Computed values

Calculations on Ir₃RhSn₂Ti₂ [C222] with r2SCAN+SOC yield a theoretical band gap of 0.0 eV.
Calculations on Cu₂Sc₈Zn [C2/m] with r²SCAN yield a theoretical band gap of 0.0 eV.
Calculations on MnFeO4 [P2/c] with HSE06 yield a theoretical band gap of 0.0 eV.
Calculations on As₂MnRhSr [F222] with r²SCAN yield a theoretical band gap of 0.0 eV.
Calculations on F₆LiMgTl [P4₂nm] with r²SCAN yield a theoretical band gap of 4.1 eV.
Calculations on CaGe₃₈Se₃₂TcTe₈ [P1] with HSE06 yield a theoretical band gap of 1.1 eV.
With HSE06, we obtain for Mg3Al2S6 [R3] a theoretical band gap of 4.1 eV.
With mBEEF, we obtain for PSSb₂Sc₄ [P4/mmm] a theoretical band gap of 0.0 eV.
With HSE06, we obtain for MnS₄Sn [P2/m] (magnetic moments reversed on every other (010) plane) a theoretical band gap of 0.7 eV.
Calculations on CdS₃TeZn₃ [Amm2] with HSE06 yield a theoretical band gap of 1.0 eV.
With PBEsol+DMFT, we obtain for Fe₅Pd₂Pt [Cmmm] a theoretical band gap of 0.0 eV.
Calculations on Th₄CmO₁₀ [I4/mmm] with HSE06 yield a theoretical band gap of 1.2 eV.
Calculations on Mn₃Na₄Se₈Ti [R3̄m] with HSE06 yield a theoretical band gap of 0.0 eV.
With HSE06, we obtain for a (100)-oriented Hf₄Se surface [I4̄2d] (t_film = 12.4 Å) a theoretical band gap of 0.0 eV.
As measured, BaTiO3 (P4mm) has a band gap of 3.2 eV. With PBEsol+U, we obtain for BaTiO3 [P3m1] a theoretical band gap of 2.3 eV.
With r²SCAN, we obtain for BCaGa₂Rh₂ [P4/mmm] a theoretical band gap of 0.0 eV.